H6NiRb3 (Fm-3m) was studied in GGA-PBEsol, where its DOS near EF (about ±0.2 eV) equals 0.318 states/eV per atom, its GH equals 10.75 GPa, its Young's modulus (Voigt–Reuss–Hill average) equals 27.44 GPa, its elastic stiffness coefficient c11 equals 35.00 GPa, its elastic stiffness coefficient c12 equals 13.08 GPa and its elastic stiffness coefficient c44 equals 10.62 GPa.
monolayer MoS2 stacked on monolayer In2Se3-tet was studied in r²SCAN+rVV10 with HSE06 band edges (remark: this method failed a lab check: barrier for holes), where its valence band offset (bottom layer relative to the top layer) equals 0.747 eV.
Within r²SCAN+rVV10, LaSe3Y (Pnma) (temperature: 600 K) is found to have a size of cubic forces relative to harmonic forces in per cent for classical thermal motion of 23, a four-phonon share of heat-carrying phonon scattering in per cent of 11 and a coherences' conductivity κC as a percentage of total lattice thermal conductivity of 23.
SrCuScS3 (C2/m) was studied in HSE, where its calculated electronic band gap equals 1.4 eV. When SrCuScS3 (Cmcm) is measured, the band gap is 2.24 eV (powder, diffuse reflectance).
Cu2NiIrO6 (R3) was studied in HSE, where its calculated lowest direct bandgap equals 0.71 eV.
Cu2S3SeSiZn (Cm) was studied in r²SCAN, where its incompressibility equals 84 GPa.
Within r²SCAN, Cr2Ni5Ru (Immm) is found to have a small-sphere absorption in water over the 400–700 nm range of 11 μm²/μm³ and a small-sphere absorption in water over the 700–1350 nm range of 3.1 μm²/μm³.
Within r²SCAN+U, MnO2Zn (P3m1) is found to have a calculated lowest direct bandgap of 0.78 eV.
Within r²SCAN, NbRu2Zr3 (P4/mmm) is found to have a L* (CIELAB colour) of 79, a redness (a*) of 4, a CIELAB b* (+ yellow, − blue) of 3 and a C*ab of 5.
Within r²SCAN+D3(BJ), indium(III) telluride (In2Te3) (P3m1) is found to have a volume of 37 Å³ per atom. Measurements on In2Te3 (F-43m) find a volume of 35.18 Å³/atom (diffraction).
the SSe2Zn3 (13-3) surface (Cc) (SSe2Zn3-terminated, with SSe2Zn3 beneath, from the bulk band edges) was studied in r²SCAN, where its surface IP equals 6.0 eV.
tetragonal MoSi2(101) with an orthorhombic Cu2SnTe3(010) overlayer was studied in r²SCAN+rVV10, where its interfacial work of separation equals 1.42 J m-2, its closest atomic contact across the interface equals 2.30 Å and its V_CPD equals -0.425 eV.
R-phase NiTi (P-3) (uniaxial strain ε = -1% along [0001]) was studied in GGA-PBEsol, where its DOS near EF (about ±0.4 eV) equals 1.198 states/eV per atom, its total energy per atom referenced to zero strain equals 0.361 meV per atom and its stress along the uniaxial loading direction (positive for tension) equals -1.000 GPa.
Within B3PW91, BrCa4ClH6 (C2/m) (uniaxial strain ε = -1.5% along [010]) is found to have a calculated electronic band gap of 3.0 eV.
Within HSE06 + spin-orbit coupling, hole carriers in C7Y4 (P21/c) is found to have a (PF/τ)_max (300 K) of 6.9 ×10¹⁰ W/(m K² s).
the BBaPd4 (001) surface (Pnma) (Pd-terminated, with Ba beneath) was studied in r²SCAN, where its surface energy γ equals 1.0 J m-2.
Within r²SCAN+rVV10 shifted to the HSE06 gap, ordered Hg0.2Cd0.8Se (R3m) is found to have a calculated absorption onset relative to the band gap of 0.04 eV, a lowest photon energy with direct absorption coefficient α_dir ≥ 10 μm⁻¹ of 2.50 eV, a direct optical absorption coefficient α at λ = 589 nm of 6.8 per μm and a limiting efficiency of a 0.5-micrometre-thick solar cell based on the direct absorption spectrum of 29.7 %.
GaO4ScZn (R3m) (temperature: 300 K) was studied in r²SCAN, where its size of cubic forces relative to harmonic forces in per cent for classical thermal motion equals 16, its four-phonon share of heat-carrying phonon scattering in per cent equals 7 and its coherences' conductivity κC as a percentage of total lattice thermal conductivity equals 2.
monolayer WSSe (S side down) on an Au(100) electrode was studied in r²SCAN+rVV10, where its energy per unit area to separate the interface into unrelaxed slabs equals 0.676 J m-2, its vertical distance between the monolayer and the surface equals 2.73 Å, its WF of the contact equals 5.179 eV and its VL shift on addition of the two-dimensional layer equals -1.145 eV.
Within r²SCAN, the (110) surface of tolovkite (IrSbS) (P213) (ending in S over Ir, from the bulk band edges) is found to have an E_vac − E_CBM of 3.8 eV.
Within r²SCAN+rVV10, AgTe4Ti2 (P-1) is found to have an Ag-site Vzz of -1.92 ×10²¹ V/m², a quadrupole asymmetry parameter for silver of 0.11, a Ti-site Vzz of 2.75 ×10²¹ V/m², a quadrupole asymmetry parameter for titanium of 0.43, a size of the Ti NMR quadrupolar coupling CQ of 16.4 MHz and a highest-frequency Ti NQR line of 3.45 MHz.
N2O7Pt (Cmme) was studied in r²SCAN+rVV10, where its mass density equals 4.47 g/cm^3, its ΔE vs. competing phases equals 144 meV per atom, its cohesion energy equals 3.77 eV/atom and its density of states at the Fermi level equals 0.20 per eV per atom.
Within r²SCAN, CaLaY2In4 (R-3m) is found to have a partial DOS of Ca 3d states at EF per eV and Ca atom of 0.32, a partial DOS of La 5d states at EF per eV and La atom of 0.57, a partial DOS of La 4f states at EF per eV and La atom of 0.099, a partial DOS of Y 4d states at EF per eV and Y atom of 0.67, a partial DOS of In 5s states at EF per eV and In atom of 0.054 and a partial DOS of In 5p states at EF per eV and In atom of 0.26.
Within HSE, Li3Na2O4Ru (C2) is found to have a mass density of 3.297 g/cm^3, an average nearest-neighbor distance ⟨dNN⟩ of 1.989 Å, a cell parameter a of 4.990 Å, a lattice constant b of 9.687 Å, a c-axis length of 4.982 Å and a conventional unit-cell parameter β of 104.2 deg.
Within r²SCAN, F12Mg3NpRb2 (R-3m) is found to have a site-projected magnetic moment of Np of 2.66 μ_B.
SeO2 (Pmc21) (+2% uniaxial strain along [010]) was studied in rVV10 (remark: doubtful: it relaxed to a cell whose proportions differ from the given one's by over 8%), where its total energy per atom referenced to zero strain equals 0.366 meV per atom and its stress along the uniaxial loading direction (positive for tension) equals 0.422 GPa.
Co3GaGe2 (P6/mmm) was studied in r²SCAN + spin-orbit coupling, where its μ_orb of Co (spins ∥ b) equals 0.040 μ_B, its Co orbital magnetic moment (spin quantization axis along [210]) equals 0.031 μ_B and its Ga orbital magnetic moment (spin quantization axis along [210]) equals 0.001 μ_B.
CdIrO6Sr3 (R-3c) was studied in r²SCAN, where its modulus of rigidity (G) equals 46.7 GPa, its Young's modulus E equals 124 GPa, its Poisson's ratio (μ) equals 0.32, its mass density equals 7.04 g/cm^3, its inverse volume compressibility equals 115 GPa and its universal anisotropic index equals 0.29.
The neutral point defect Vac_Au in AuCuSi2Y2 (P-6m2) (24 atoms per supercell) was studied in r²SCAN+SOC, where its DOS near EF (about ±0.4 eV) equals 0.391 states/eV per atom.
AuNiTi4 (P4/mmm) was studied in GGA-PBEsol, where its DOS near EF (about ±0.2 eV) equals 0.683 states/eV per atom, its GH equals 59.73 GPa, its Young's modulus (Voigt–Reuss–Hill average) equals 158.4 GPa, its elastic stiffness coefficient c11 equals 238.1 GPa, its elastic stiffness coefficient c12 equals 87.73 GPa and its elastic stiffness coefficient c13 equals 133.4 GPa.
Within the Boltzmann equation for a metal (on r²SCAN's electron-phonon coupling, with PBEsol's spin-orbit correction), C15 HfW2 (Fd-3m) is found to have an electron mean free path λ at 300 K (r2SCAN, with any SOC correction) of 17.9 nm, an intrinsic (phonon-limited) resistivity ρ at 300 K of 10.36 micro-ohm cm, a line resistivity at 8 nm linewidth and 300 K (square cross-section, r2SCAN with any spin-orbit coupling correction) of 29.9 micro-ohm cm, a Drude relaxation time at 300 K (r2SCAN, with any spin-orbit correction) of 22.8 fs, a ratio of worst-direction to best-direction resistivity in r2SCAN, after any SOC correction of 1.00 and a ρph(300 K) along the best-conducting direction (r2SCAN, SOC-corrected where applicable) of 10.36 micro-ohm cm.
Br8Ga2TlU (P2/m) was studied in r²SCAN+rVV10, where its E_hull equals 187 meV per atom, its cohesion energy equals 3.20 eV/atom, its mass density equals 4.69 g/cm^3 and its E_form (SOC) equals -1.001 eV/atom.